DFT results

At the GW (G₀W₀@r2SCAN) level, CaTi2O4-type magnesium aluminium oxide (-0.5% [001] uniaxial strain) shows a calculated energy band gap of 8.35 eV.

According to HSE06, ferric orthophosphate [#2] has a calculated energy band gap of 4.11 eV.

At the r2SCAN+rVV10 level, InRb3S3 [#12] shows a calculated energy band gap of 2.76 eV.

According to HSE06, Ni2TaSe3 [#11] has a calculated energy band gap of 0.00 eV.

According to r²SCAN, Pt8Ru [#139] has a calculated energy band gap of 0.00 eV.

According to HSE06, C9H10Br2O [P-1] has a calculated energy band gap of 4.02 eV.

According to HSE06, Cu3CsS2 [#164] has a calculated energy band gap of 2.60 eV.

According to HSE06, Bi2SnMg6 [#71] has a calculated energy band gap of 0.00 eV.

At the DD-r2SCANH level, BeSiP2 [I-42d] shows a calculated energy band gap of 2.01 eV.

According to r²SCAN, AlTa4B10 [#191] has a calculated energy band gap of 0.00 eV.

According to GGA-PBEsol, ZrAl2ZnN4 [#6] has a calculated energy band gap of 2.42 eV.

According to HSE06, boron antimonide [#136] has a calculated energy band gap of 1.17 eV.

According to HSE06, ruthenium monosilicide [#63] (cell parameters taken from PtSi) has a calculated energy band gap of 0.00 eV. Experiment gives unstrained RuSi (P213) a band gap of 0.26 eV (electrical transport).

According to HSE06, USc3Na4Te8 [#166] has a calculated energy band gap of 1.04 eV.

According to r²SCAN, OsIr2O6 [#136] has a calculated energy band gap of 0.00 eV.

At the G0W0 with spin-orbit coupling level, GeSi3 [#115] shows a calculated energy band gap of 1.04 eV.

At the HSE06 level, alpha-trilithium hexahydroaluminate shows a calculated energy band gap of 4.70 eV.

According to r2SCAN+rVV10, AuWSe3 [C2/m] has a calculated energy band gap of 0.00 eV.

At the HSE06 level, Mo3In17FeO36 [#1] shows a calculated energy band gap of 3.28 eV.

According to HSE06, a substitutionally disordered alloy of Sn0.067Zn0.933S [#216] (remark: The cell didn't keep the structure that is given, since its atoms moved up to 1.4 Å from their sites and the atoms of one kind of site moved 0.31 Å together, so its values are those of a distorted form) has a calculated energy band gap of 1.74 eV.

According to r2SCAN+rVV10, AgCa2Sb [#123] has a calculated energy band gap of 0.00 eV.

At the DD-RSH-CAM level, cadmium carbodiimide [#122] (cell parameters taken from ZnCN2) (remark: doubtful: a control may not isolate what it is meant to, or may not be quite as described) shows a calculated energy band gap of 4.69 eV.

According to DD-r2SCANH, 2H-MoTe2 [P63/mmc] (-0.5% uniaxial strain along [0001]) has a calculated energy band gap of 1.09 eV. When unstrained MoTe2 (2H, P63/mmc) is measured, the band gap is 1.0 eV (bulk, indirect).

At the HSE06 level, C20H20N2O8 [#2] shows a calculated energy band gap of 4.57 eV.